Simulation summary

Formula  Space group  System  Functional  Remark  Result  experimental value
BiSb3Te6  Imm2  -  HSE06  -  theoretical band gap 0.0 eV  BiSb3Te6 (alloy, R-3m): band gap = 0.17 eV (FTIR absorption edge)
Cu2Pt9Ta  P4/mmm  -  r2SCAN  -  electrons per atom (filled shells, Ta 5d) 3.8; band centre from the Fermi level (filled shells, Ta 5d) -4.14 eV; electrons per atom (filled shells, Pt 5d) 8.9; band centre from the Fermi level (filled shells, Pt 5d) -3.62 eV; electrons per atom (filled shells, Cu 3d) 9.7; band centre from the Fermi level (filled shells, Cu 3d) -2.16 eV  -
defect chalcopyrite Al2HgSe4  -  Hg-on-Al antisite, Wyckoff 2b, (x, y, z) = (0, 0, 0.5)  HSE06  further charges may be stable  transition level above valence band (+3/+1) 0.38 eV; transition level below conduction band (+3/+1) 2.03 eV; transition level above valence band (+1/-1) 0.65 eV; transition level below conduction band (+1/-1) 1.76 eV  -
C25H27N3O4  P1  -  r2SCAN  -  r2SCAN gap without the coupling 2.33 eV  -
Zn9Pd2Ca  I4_1/amd  -  r2SCAN  -  mean Bader basin volume (Ca) 14.5 Å³; mean Bader basin volume (Pd) 19.3 Å³; mean Bader basin volume (Zn) 15.2 Å³  -
InNa3I2Cl4  P-1  (001) plane strained biaxially by +1%  DD-r2SCANH  -  theoretical band gap 4.7 eV  -
ZrRuSn  P-62m  -  r2SCAN  -  bulk over shear modulus 2.80; longitudinal sound speed 5.12 km/s; transverse sound speed 2.52 km/s; mean sound speed 2.83 km/s; Debye temperature 317 K; minimum lattice thermal conductivity 0.80 W/(m K)  -
Ir7Ta  P-6m2  -  r2SCAN  -  density 21.78 g/cm³; energy above competing phases 67 meV/atom; cohesive energy 7.54 eV/atom; states at Fermi level 0.77 per eV per atom  -
PtRhMoV  Pmmm  -  r2SCAN  -  states at the Fermi level per eV per atom of its element (V 3d) 0.74; states at the Fermi level per eV per atom of its element (Mo 4d) 0.64; states at the Fermi level per eV per atom of its element (Rh 4d) 0.30; states at the Fermi level per eV per atom of its element (Pt 5d) 0.19  -
hexagonal boron nitride  -  Mn on the B site  DD-RSH-CAM  -  transition level above valence band (+1/0) 1.92 eV; transition level below conduction band (+1/0) 4.81 eV; transition level above valence band (0/-1) 3.46 eV; transition level below conduction band (0/-1) 3.28 eV; transition level above valence band (-1/-2) 6.52 eV; transition level below conduction band (-1/-2) 0.22 eV  -
MgAl5  P1  -  r2SCAN  -  permittivity at 633 nm (ε1) -54; permittivity at 633 nm (ε2) 17  -
Ir4AuSn5  P4/mmm  on the lattice of Co4AuSn5  r2SCAN  -  theoretical band gap 0.0 eV  -
VTaCa2O6  P2_1/c  -  HSE06  -  sizes of the largest moments within atomic spheres (V) 1.51 μB  -
InZnHf2  -  slab model of the (110) surface, approximately 8 Å thick  PBEsol  -  density of states within about 0.2 eV of the Fermi level 0.933 states/eV per atom  -
Au2Lu5Te2  Cmce  -  r2SCAN+rVV10  -  plasma frequency 1.60 eV; rms Fermi velocity 1.83 ×10⁵ m/s; resistivity times mean free path 38.5 ×10⁻¹⁶ Ω m²; lowest plasma frequency 0.95 eV; highest plasma frequency 1.95 eV; resistivity times mean free path along best axis 26.5 ×10⁻¹⁶ Ω m²  -
Al2Ni4TiHf  P4/mmm  -  r2SCAN  -  colour CIELAB (L*) 74; colour CIELAB (a*) -9; colour CIELAB (b*) 2; colour CIELAB (C*) 10  -